Computed values

formula & space group & case & functional & remark & result & expt. \\
\hline
SrO & P63/mmc & started as P63/mmc & r²SCAN & - & min. optical phonon freq. at Γ (imag. as negative) 125.9 1/cm; relative permittivity ε$_r$ (electronic contribution, averaged over directions) 3.156; orientationally averaged refractive index in the long-wavelength limit 1.776; optical anisotropy Δn (n$_e$ − n$_o$) 0.006 & SrO (Fm-3m): refractive index 1.87 (at 589.3 nm, 293 K); SrO (NaCl type, Fm-3m): electronic permittivity 3.31 \\
Ag2SbBr6 & Pnnm & - & r²SCAN+rVV10 & - & mean energy of the filled bromine 4p states measured from the Fermi level -2.52 eV & - \\
TiNi$_2$Cu$_2$ & Immm & - & r²SCAN & - & spectral reflectance R(λ) at 450 nm 57 %; spectral reflectance R(λ) at 550 nm 56 %; spectral reflectance R(λ) at 633 nm 55 %; spectral reflectance R(λ) at 650 nm 55 % & - \\
strontium pyroantimonate (Sr$_2$Sb$_2$O$_7$) & Imma & -1.6% (001) biaxial strain & RS-DDH & - & calculated electronic band gap 4.5 eV & unstrained Sr2Sb2O7 (weberite, Imma): band gap 4.0 eV \\
ErBiO$_4$ & C2/c & - & r²SCAN & 4f levels left out & distance to the convex hull 0.0 meV per atom; density 9.46 g/cm³; energy of formation including the spin-orbit interaction -2.172 eV atom⁻¹ & - \\
Ba$_2$LaFeO$_6$ & Fm$\bar{3}$m & lattice fixed to that of Ba$_2$ScFeO$_6$ & PBEsol+DMFT & - & largest paramagnetic-state d-shell local moment at long times 2.794 μ_B; maximum equal-time d-shell moment 3.063 μ_B & - \\
PbP7 & P21/c & - & r²SCAN & - & low-frequency dielectric constant 21 & - \\
V$_{12}$CrSi$_3$ & Pmmm & - & r²SCAN with spin–orbit coupling & - & magneto-crystalline anisotropy energy density K$_{MCA}$ 0.011 MJ/m³; magnetocrystalline anisotropy (MCA) 0.014 meV per magnetic atom; spin magnetization μ₀M 0.06 T & - \\
KAs$_2$F$_7$ & P2$_1$/c & - & HSE06 & - & calculated electronic band gap 6.4 eV & - \\
BaLa$_2$Fe & R3m & - & HSE06 & - & min. optical phonon freq. at Γ (imag. as negative) -64.68 1/cm & - \\
KCeCu$_2$F$_8$ & I422 & - & r²SCAN+U & - & distance to the convex hull 24 meV per atom; density 4.39 g/cm³ & - \\
LiBaGaSb$_2$ & I$\bar{4}$m2 & - & PBEsol & - & C$_{44}$ 15.50 GPa; ν$_{VRH}$ 0.305; longitudinal wave speed c$_L$ in a polycrystal 3.364 km/s; transverse wave speed c$_T$ in a polycrystalline solid 1.781 km/s; elastic Debye temperature θ$_D$ 197.4 K & - \\
wurtz-stannite Cu$_2$HgSiS$_4$ & - & $\mathrm{P_{S}}$ defect & the study of a defect in HSE06 (with r²SCAN+rVV10's lattice and size correction) & - & acceptor transition level of the defect above the valence band maximum (HSE06) 0.71 eV; deepest defect transition level measured from the nearer of the VBM and CBM (HSE06) 0.71 eV & - \\
wolframite-type MgMoO4 & P2/c & - & HSE06 & - & calculated largest gap near E$_F$ 4.090 eV; calculated electronic gap between occupied and empty levels 4.090 eV & MgMoO4 (C2/m): optical gap 4.97 eV (the energy at which the edge's Urbach tails converge, from 100 to 500 K, by optical absorption, on a single crystal) \\
ZrPtRuZn & F-43m & - & r²SCAN & - & min. optical phonon freq. at Γ (imag. as negative) 155.8 1/cm & - \\
Ti3GeO8 & C222 & O vacancy, site 4h at 0 0.3 0.5 & r²SCAN with HSE06 band edges & further charges may be stable & (+2/0) thermodynamic transition level above the valence band edge 3.73 eV; (+2/0) thermodynamic transition level below the conduction band edge 0.24 eV & - \\
Ti$_5$Ge$_3$C & P6$_3$/mcm & - & r²SCAN & - & TCR at 300 K 0.39 % per K; 77 K resistivity 9.5 uOhm cm; resistivity of a 8 nm nanowire along the most favorable of the three axes at 300 K 63 uOhm cm; current-weighted carrier mean free path ℓ (300 K) 2.8 nm; Drude momentum relaxation time at 300 K 9.3 fs; Wiedemann–Franz estimate of κ$_e$ at T = 300 K 9.8 W/(m·K) & - \\
jadarite (NaLiHSiB$_3$O$_8$) & - & - & vdW-DF3-opt2 & - & calculated smallest direct band-gap energy E$_g$,dir 5.25 eV & - \\
Be$_2$CdS$_2$Se & Cmc2$_1$ & - & r²SCAN & - & heat of formation -1.0 eV atom⁻¹ & - \\
Ni$_2$PdSe$_6$ & C2/m & - & r²SCAN+rVV10 & - & density of states at the Fermi level 0.42 per eV per atom & - \\
Sm$_4$Ge$_3$S$_{12}$ & R3c & - & r²SCAN & - & mean Bader effective charge Q$_B$ of Sm 2.00 e; mean Bader effective charge Q$_B$ of Ge 1.44 e; mean Bader effective charge Q$_B$ of S -1.03 e & - \\
monolayer ZrNCl on Sb(01-12) & - & - & r²SCAN+rVV10 & - & unrelaxed work of separation W$_{sep}$ 0.287 J m⁻²; work function Φ of the contact 4.240 eV & - \\
Gd$_2$MnCrO$_6$ & P2$_1$/c & - & r²SCAN+U & - & magnetic moment per atom 0.7 μB per atom & - \\
AgPtBr2F4 & C2/m & - & r²SCAN & - & unscreened intraband plasma energy 2.32 eV; unscreened plasma energy (minimum over polarisation directions) 0.59 eV; first (lowest) plasmon energy 3.69 eV; transparency bandwidth above the plasmon resonance 0.35 eV; fraction of incident sunlight absorbed by an opaque specimen 70 %; light transmittance τ$_v$ of a 10 nm layer 75 % & - \\